Calculated properties

Formula & Space group & System & Functional & V/N [A^3/atom] & expt. \\
\hline
Co2SiGe & C2/m & 2 + 2 superlattice & HSE06 & 11.9 & - \\
monoclinic Zr$_{2}$P$_{4}$O$_{11}$F$_{6}$ & C2/m & - & r2SCAN+rVV10 & 13.6 & - \\
cubic polonium(IV) oxide (PoO$_{2}$) & Fm$\bar{3}$m & +3% (001) biaxial strain & r2SCAN & 14.1 & unstrained PoO2 (Fm-3m): volume 14.93 Å³/atom (diffraction) \\
CaNi4B & P6/mmm & - & PBEsol & 12.0 & volume 12.68 Å³/atom (diffraction) \\
tetragonal LiSbO$_{2}$ & P4/nmm & - & PET-OMat-S (machine-learned potential) & 14.0 & - \\
rhombohedral indium phosphide In$_{3}$P$_{2}$ & R$\bar{3}$m & - & HSE06 & 22.4 & - \\
Pd$_{0.25}$Ir$_{0.75}$Ge & Pnma & random alloy & r2SCAN & 15.7 & - \\
tetragonal intermetallic ScAu$_{4}$ & I4/m & - & MACE-MPA-0 (machine-learned potential) & 18.2 & - \\
hexagonal intermetallic SrAgBi & P6$_{3}$mc & - & PBEsol & 28.1 & SrAgBi (P63/mmc): volume 29.10 Å³/atom (diffraction) \\
monoclinic FeNbScSiGe & Cm & - & PBEsol & 15.3 & - \\
TaNbPdNi & P4mm & - & OFR2 & 15.2 & - \\
tetragonal LuBa$_{2}$O$_{3}$Cl & P4/nmm & - & r2SCAN+rVV10 & 19.6 & - \\
rhombohedral lutetium actinium selenide LuAcSe$_{2}$ & R$\bar{3}$m & - & r2SCAN+rVV10 & 26.3 & - \\
tetragonal intermetallic Sc$_{3}$Ru$_{2}$Au & P4/mmm & - & r2SCAN & 17.2 & - \\
TiS2 & P63mc & - & r2SCAN+rVV10 & 19.6 & TiS2 (C2/m): volume 39.12 Å³/atom (diffraction) \\
α-arsenic(III) selenide & - & uniaxial strain ε = -3% along [001] & r2SCAN+D3(BJ) & 26.1 & unstrained As2Se3 (P21/c): volume 25.62 Å³/atom (diffraction) \\
orthorhombic scandium zirconium ruthenium silicide Sc$_{2}$ZrRu$_{3}$Si$_{3}$ & Amm2 & - & mBEEF & 15.4 & - \\
Zn2SnO4 & P4122 & - & r2SCAN+rVV10 & 11.5 & - \\
Sc3PtAl3Sn2 & P-62m & - & r2SCAN & 19.6 & - \\
monoclinic hafnium triselenide (HfSe$_{3}$) & P2$_{1}$/m & uniaxial strain ε = +1% along [100] & r2SCAN+D3(BJ) & 23.6 & - \\
tetragonal gold indium sulfide AuInS$_{2}$ & P4$_{2}$/m & - & MACE-MPA-0 (machine-learned potential) & 33.5 & - \\
wurtzite beryllium telluride & P6$_{3}$mc & - & WC & 22.1 & - \\
tetragonal intermetallic La$_{2}$ScMg$_{5}$ & I4/mmm & - & r2SCAN & 26.8 & - \\
tetragonal Cr$_{2}$LaSi$_{2}$C & P4/mmm & - & LDA & 13.9 & - \\
trigonal intermetallic Ti$_{2}$WPt$_{3}$ & P3m1 & P = 12 GPa & PBEsol & 14.6 & - \\
tetragonal calcium tin telluride CaSnTe$_{2}$ & P4/mmm & -3% (001) biaxial strain & PBEsol & 29.5 & - \\
hexagonal barium rhodium tantalum oxide Ba$_{2}$RhTaO$_{6}$ & P6$_{3}$/mmc & - & r2SCAN & 13.8 & - \\
triclinic C$_{20}$H$_{28}$Cl$_{2}$CoN$_{8}$O$_{12}$ & P$\bar{1}$ & - & r2SCAN+rVV10 & 9.6 & - \\
vanadium aluminium carbide MAX phase & P6$_{3}$/mmc & -0.5% (10$\bar{1}$0) biaxial strain & HISS & 11.3 & - \\
ScPt2Ag & P4/mmm & - & r2SCAN & 16.3 & - \\
InSiS3 & P-31m & +2% uniaxial strain along [1-100] & rev-vdW-DF2 & 22.2 & - \\
orthorhombic intermetallic In$_{7}$Sn$_{5}$ & Pmm2 & - & r2SCAN+SOC & 26.9 & - \\